r²SCAN+U+rVV10 gives triclinic MnBe$_2$RbCl$_8$ (P$\bar{1}$) an atomic volume of 22.4 Å^3/atom. In the lab, unstrained TaCr2 (P63/mmc) shows a volume of 14.11 Å³/atom (diffraction). GAM gives TaCr2 (Fd-3m) (+2.25% biaxial strain in the (111) plane) an atomic volume of 14.1 Å^3/atom. When CuSe3Br (Pmna) is measured, the volume is 24.80 Å³/atom (diffraction). DFT-PBE gives orthorhombic CuSe$_3$Br (Pmna) an atomic volume of 28.0 Å^3/atom. Measurements on Sr6GaN5 (P63/mcm) find a volume of 20.85 Å³/atom (173 K, diffraction). DFT-HSE06 predicts that Sr6GaN5 (P63/mcm) has an atomic volume of 20.8 Å^3/atom.